Values from experiment

According to lab measurements, FeF3 (cubic pyrochlore, Fd-3m, 64 atoms per cell, 298 K) has a volume of the conventional unit cell of 1101 Å³.

According to lab measurements, KEr(MoO4)2 (orthorhombic layered, Pbcn, 48 atoms per cell, single crystal, 100 K, Pbcn setting, single-crystal XRD) has a volume of the conventional unit cell of 726.7 Å³.

According to lab measurements, Sc3TlB (Pm-3m, 5 atoms per cell, diffraction) has a volume of the conventional unit cell of 92.35 Å³.

In the laboratory, Ir (Fm-3m, 4 atoms per cell) shows a volume of the conventional unit cell of 56.62 Å³.

In the laboratory, Sr2TaAlO6 (Fm-3m, 40 atoms per cell, polycrystal) shows a volume of the conventional unit cell of 473.6 Å³.

According to lab measurements, C (2H graphite, P63/mmc, 4 atoms per cell) has a volume of the conventional unit cell of 35.16 Å³.

In the laboratory, LiZn (B32 (NaTl type), Fd-3m, 16 atoms per cell) shows a volume of the conventional unit cell of 239.4 Å³.

According to lab measurements, BaFe12O19 (P63/mmc, 64 atoms per cell, diffraction) has a volume of the conventional unit cell of 675.3 Å³.

According to lab measurements, UAu2Si2 (I4/mmm, Z = 2, 293 K, X-ray powder diffraction) has a volume of the conventional unit cell of 183.5 Å³.

In the laboratory, SrF2 (Fm-3m, 12 atoms per cell, 298 K, X-ray diffractometry) shows a volume of the conventional unit cell of 194.6 Å³.

According to lab measurements, VS2 (octahedral, P-3m1, Z = 1, metal-rich sample) has a volume of the conventional unit cell of 53.06 Å³.

According to lab measurements, Na2MoH4O6 (Pbca, 104 atoms per cell, 295 K, diffraction) has a volume of the conventional unit cell of 1240 Å³.